The first electron affinity is 58 kJ/mol for cerium, 11 kJ/mol for praseodymium, 9.4 kJ/mol for neodymium and 11 kJ/mol for europium.